ReTb₃O₇ (Amm2) by r2SCAN => atomic volume 13 A^3/atom; vs expt.: ReTb3O7 (Cmcm): volume = 13.04 Å³/atom (diffraction)